First-principles data

According to PET-MAD-S 1.6 (machine-learned potential), Y2SeSF2 in P2/c (2 + 2 superlattice) has an enthalpy of formation of -3.2 eV atom⁻¹.

At the r²SCAN level, ZnSrOTe in P63mc, #186 shows an enthalpy of formation of -1.8 eV atom⁻¹.

At the r²SCAN level, TaFrTeO6 in P312, #149 shows an enthalpy of formation of -2.0 eV atom⁻¹.

At the HSE level, HgRb2Se in Fm-3m, #225 shows an enthalpy of formation of -0.8 eV atom⁻¹.

At the HSE level, Rh3RuSr8 in Pm-3m, #221 shows an enthalpy of formation of 0.0 eV atom⁻¹.

At the r²SCAN level, Zr4Zn in I4/m shows an enthalpy of formation of -0.1 eV atom⁻¹.

At the r²SCAN level, alpha-Be3N2 shows an enthalpy of formation of -1.2 eV atom⁻¹. Measurements on it find a formation enthalpy of -588.3 kJ/mol (α, single crystal, 298.15 K, reaction calorimetry).

According to GGA-PBEsol, Ba2CeGeO6 in Fm-3m has an enthalpy of formation of -2.8 eV atom⁻¹.

According to r²SCAN+U, Rb5UO5 in C2/m has an enthalpy of formation of -2.2 eV atom⁻¹.

According to r²SCAN+U, CoP2O6 in C2/c has an enthalpy of formation of -2.2 eV atom⁻¹.

According to r²SCAN, zincochromite (Cr2ZnO4) has an enthalpy of formation of -2.3 eV atom⁻¹. Experiment gives Cr2ZnO4 (Fd-3m) a formation enthalpy of -1554 kJ/mol (298 K).

According to r²SCAN, VNb31Ge15B in Cm, #8 has an enthalpy of formation of -0.5 eV atom⁻¹.

According to GGA-PBEsol, CuPdTi4 in P4/mmm, #123 has an enthalpy of formation of -0.3 eV atom⁻¹.

According to r²SCAN, SnPbSeTe in P21/m, #11 has an enthalpy of formation of -0.5 eV atom⁻¹.

According to r²SCAN, WInYO6 in P42nm, #102 has an enthalpy of formation of -2.6 eV atom⁻¹.

At the r²SCAN level, CaRu2CP in Cmcm shows an enthalpy of formation of -0.6 eV atom⁻¹.

According to r²SCAN, BiBaBO4 in C2/m, #12 has an enthalpy of formation of -2.4 eV atom⁻¹.

At the r²SCAN level, Y5Cu2Sb in I4/mcm shows an enthalpy of formation of -0.5 eV atom⁻¹.

At the r²SCAN+rVV10 level, Ga2KRbCl8 in R-3, #148 shows an enthalpy of formation of -1.8 eV atom⁻¹.

According to r²SCAN+rVV10, Co3Ru4Cu5 in P3m1 (remark: doubtful: it includes the strain energy of another functional's geometry) has an enthalpy of formation of 0.2 eV atom⁻¹.

According to r²SCAN+U, VPO4 in P63mc, #186 has an enthalpy of formation of -2.4 eV atom⁻¹.

According to r²SCAN, Ga5AlNi4V2 in I4/mmm, #139 has an enthalpy of formation of -0.4 eV atom⁻¹.

At the r²SCAN level, Zr6Au5In in Immm shows an enthalpy of formation of -0.5 eV atom⁻¹.

According to r²SCAN, Zr6VIr5 in Cmmm has an enthalpy of formation of -0.8 eV atom⁻¹.

At the r²SCAN level, TiMn3Ga2C2 in P3m1 shows an enthalpy of formation of -0.3 eV atom⁻¹.

According to r²SCAN, Ag4SnSe5 in I4/m has an enthalpy of formation of -0.2 eV atom⁻¹.

According to rSCAN, CaPbCl4 in C2/m (remark: doubtful: it includes the strain energy of another functional's geometry) has an enthalpy of formation of -2.0 eV atom⁻¹.

At the r²SCAN+U+rVV10 level, CaMn3Br8 in R-3m shows an enthalpy of formation of -1.5 eV atom⁻¹.

According to optB88-vdW, CrB-type NiB has an enthalpy of formation of -0.2 eV atom⁻¹. Experiment gives NiB (Cmcm) a formation enthalpy of -46 kJ/mol (quoted from thermochemical reference data).

At the r²SCAN+rVV10 level, Bi4Mg2Sr3 in C2/m, #12 shows an enthalpy of formation of -0.8 eV atom⁻¹.

According to r²SCAN+rVV10, CaLaY2Se4 in P2/m has an enthalpy of formation of -2.2 eV atom⁻¹.

At the r²SCAN level, Sn2BaAsN in C2/m, #12 shows an enthalpy of formation of -0.4 eV atom⁻¹.